Simulation summary

According to r2SCAN, cubic VCr3 (No. 225) has a calculated bandgap energy of 0.00 eV. According to r2SCAN, orthorhombic Sc2PdPtBiSb (No. 24) (temperature: 300, grain: 50) has a max. principal κ_L (300 K, BTE, r2SCAN) of 7.56 W m⁻¹ K⁻¹, an average lattice thermal conductivity κ_L at 300 K without isotope scattering (Boltzmann transport equation, r2SCAN) of 7.30 W m⁻¹ K⁻¹, a τ_4ph⁻¹/τ_tot⁻¹ for heat-carrying modes (r2SCAN-BTE, T = 300 K) of 4.1 %, a phonon mean free path at which the normalized cumulative κ_L reaches 0.5 (BTE with r2SCAN, T = 300 K) of 105.2 nm, a κ_L along a at 300 K (BTE, r2SCAN) of 7.56 W m⁻¹ K⁻¹ and a lattice thermal conductivity along the b axis at 300 K (BTE, r2SCAN) of 7.38 W m⁻¹ K⁻¹. At the r2SCAN+rVV10 level, triclinic RbSbS2 (No. 2) shows a stiffness coefficient c11 of 33.5 GPa, a stiffness coefficient c12 of 13.4 GPa, a stiffness coefficient c13 of 11.3 GPa, a stiffness coefficient c22 of 37.5 GPa, a stiffness coefficient c23 of 9.2 GPa and a stiffness coefficient c33 of 59.7 GPa. At the r2SCAN with spin–orbit coupling level, holes in tetragonal RbCuC2 (No. 131) shows a peak thermoelectric power factor per relaxation time at 300 K of 54 ×10¹⁰ W/(m K² s), a peak thermoelectric power factor per relaxation time at 600 K of 92 ×10¹⁰ W/(m K² s) and a peak thermoelectric power factor per relaxation time at 900 K of 110 ×10¹⁰ W/(m K² s). According to r2SCAN, YScH2O2 (P-4m2) (temperature: 300) has a lattice thermal conductivity along [001] at 300 K obtained by solving the BTE with r2SCAN force constants of 9.60 W m⁻¹ K⁻¹. At the r2SCAN level, tetragonal LaRuIrSi2 (No. 119) shows a shear modulus of elasticity of 96 GPa and an E of 235 GPa. At the r2SCAN level, trigonal BaCaAu2Zn2 (No. 164) shows an unscreened plasma frequency of 4.52 eV, an rms electron group velocity at E_F of 5.50 ×10⁵ m/s, a product of electrical resistivity ρ and carrier mean free path λ of 16.3 ×10⁻¹⁶ Ω m², a lowest plasma frequency ω_p of 2.21 eV, a maximum plasma energy ħω_p of 5.31 eV and a ρλ product along the best axis of 12.6 ×10⁻¹⁶ Ω m². According to HSE06, Mn3(P2O7)2 (P-1) has a calculated bandgap energy of 0.47 eV. According to r2SCAN, tetragonal YSc2SnC (No. 123) has a mean Bader charge on yttrium atoms of 1.59 e, a mean Bader charge on scandium atoms of 1.52 e, a mean Bader charge on tin atoms of -2.23 e and a mean Bader charge on carbon atoms of -2.39 e. According to r2SCAN, Tc on the Ru site (TcRu) (site 1 of 3) in tetragonal Ru2Ge3 (No. 116) (1 in 16) has a substitutional energy of 0.96 eV. At the r2SCAN with HSE06 band edges level, Li on the Sr site (LiSr) in orthorhombic SrZrO3 (No. 62) shows a ZPL energy for electron capture by the 0 charge state of 4.46 eV, a relaxation energy for electron capture in charge state 0 of 1.19 eV, a mean phonon energy of the q → q − 1 electron-capture transition with q = 0 of 53 meV, a lower-bound estimate of the Huang–Rhys parameter S for electron trapping in charge state 0 of 22.7, a classical energy barrier to non-radiative electron capture by the defect in charge state 0 of 2.25 eV and a peak emission energy E_em for electron capture at charge 0 (if radiative) of 3.27 eV. At the r2SCAN level, the LuMo/a-HfO2 interface (remark: a learned potential made the glass) shows a Φ_m of the separated electrode of 3.14 eV and an unrelaxed work of separation of 3.66 J m⁻². According to r2SCAN, hexagonal LaMg2ZnP3 (No. 194) has a bulk modulus B_0 of 68 GPa. According to r2SCAN, monoclinic Ti3SnO8 (No. 3) (at 300 K) has a κ_ph of 7.8 W m⁻¹ K⁻¹, an isotopically pure lattice thermal conductivity of 7.8 W m⁻¹ K⁻¹, a κ_ph with boundary scattering for 100 nm grains of 5.3 W m⁻¹ K⁻¹, a phonon thermal diffusivity of 2.7 mm²/s, a C_V of 2.87 MJ/(m³ K) and a mode-heat-capacity-weighted average anharmonic linewidth as a percentage of frequency of 2.2. According to r2SCAN shifted to the HSE06 gap, monoclinic RhAs2O6 (No. 12) has a calculated E_onset − E_g of 0.43 eV, an absorption threshold for vertical transitions at α = 10 μm⁻¹ of 3.52 eV, a 589 nm absorption coefficient due to k-conserving transitions of 0.00 per μm and a maximum theoretical PV efficiency for a 0.5-micrometer-thick absorber (direct absorption only) of 7.7 %. At the r2SCANh level, rhombohedral KPaO3 (No. 167) shows a calculated min. direct gap of 4.48 eV, a calculated E_g^SOC of 3.78 eV, a mass density of 6.47 g/cc and a formation energy with respect to competing phases of -63 meV atom⁻¹. According to r2SCAN, tetragonal Ca2Ir3ZnGa4 (No. 115) has a mean Bader charge on calcium atoms of 1.43 e, a mean Bader charge on iridium atoms of -1.43 e, a mean Bader charge on zinc atoms of 0.13 e and a mean Bader charge on gallium atoms of 0.32 e. According to r2SCAN, cubic Hf4Rh7Sn6 (No. 229) has an E_form of -0.62 eV per atom. At the r2SCAN with spin–orbit coupling level, tetragonal BaScSe2F (No. 123) shows an intrinsic Seebeck coefficient at 600 K of -134 μV K⁻¹ and an intrinsic Seebeck coefficient at 900 K of -112 μV K⁻¹. At the r2SCAN level, triclinic BaSrSi4O4N4 (No. 1) (remark: without LO-TO splitting) shows a maximum zone-center phonon frequency (no LO-TO splitting) of 1025 cm^-1. At the r2SCAN+rVV10 level, rhombohedral InSbSeS2 (No. 160) shows a mass density of 5.18 g/cc, a formation energy with respect to competing phases of 62 meV atom⁻¹ and a cohesive energy per atom of 3.32 eV per atom. According to LDA, rhombohedral Sn5SSe3Te (No. 160) (+1.5% uniaxial strain along [0001]) has an E(ε) − E(0) of 0.902 meV atom⁻¹ and a tension-positive uniaxial stress of 0.756 GPa. According to r2SCAN, orthorhombic Mg3RhBi (No. 51) has a Rh 4d electron count per atom (filled states) of 9.0, a Rh 4d-band center vs. E_F (occupied states) of -1.89 eV, a Bi 6s electron count per atom (filled states) of 1.9, a Bi 6s-band center vs. E_F (occupied states) of -11.14 eV, a Bi 6p electron count per atom (filled states) of 4.2 and a Bi 6p-band center vs. E_F (occupied states) of -2.89 eV. At the r2SCAN level, monoclinic InNb(PO4)2 (No. 12) shows an electron density-of-states effective mass of 2.3 m_0, an effective density of states for electrons at T = 300 K of 8.7e+19 per cm³, an energy separation between the two lowest conduction bands of 0.13 eV, an effective mass of holes of 4.7 m_0, a m_dh* of 7.8 m_0 and an effective DOS N_v (T = 300 K) of 5.5e+20 per cm³. According to r2SCAN+U, monoclinic BaYMn2O6 (No. 12) has a worst-axis ρ_0λ of 34.3 ×10⁻¹⁶ Ω m² and a current spin polarisation P of 100 %. According to r2SCAN, tetragonal YMn2Ge2 (No. 139) has a maximum local moment m_max of 3.54 μB, a net magnetization of 0.00 T, an abs((N_↑ − N_↓)/(N_↑ + N_↓)) at E_F of 0.00 % and a lowest energy among non-FM spin configurations, referenced to FM of -52 meV per magnetic atom. Experimentally, it has an ordered moment of 2.23 μB (for Mn, 2 K, neutron powder diffraction). At the r2SCAN level, K3Eu(PO4)2 (P21/m) shows a closest P–O contact distance of 1.52 Å, a closest Eu–O contact distance of 2.31 Å and a closest K–O contact distance of 2.61 Å. According to HISS, a neutral Sb vacancy (VSb) in tetragonal Ca4Au3Sb (No. 139) (32-atom cell) has a DOS near E_F (about ±0.4 eV) of 0.398 states/eV per atom. At the r2SCAN level, tetragonal Ce2Sc2Si2O (No. 139) shows a main component V_zz of the EFG tensor at Sc of -2.67 ×10²¹ V/m², an asymmetry parameter of the electric field gradient at Sc of 0.15, a magnitude of C_Q(Sc) of 14.2 MHz, a highest ν_NQR(Sc) of 3.04 MHz, a main component V_zz of the EFG tensor at Si of -0.21 ×10²¹ V/m² and an asymmetry parameter of the electric field gradient at Si of 0.00. According to WC, cubic BaTeF6 (No. 225) has a volume of 25.4 Å^3/atom. In the lab, BaTeF6 (Fdd2) shows a volume of 16.11 Å³/atom (diffraction). According to r2SCAN+rVV10, alpha-BiBr has a stiffness coefficient c46 of -0.6 GPa. According to r2SCAN+rVV10, monoclinic C20H12F4N2 (No. 14) has an energy above the ground-state hull of 339 meV atom⁻¹, a cohesive energy per atom of 5.32 eV per atom and a mass density of 1.64 g/cc.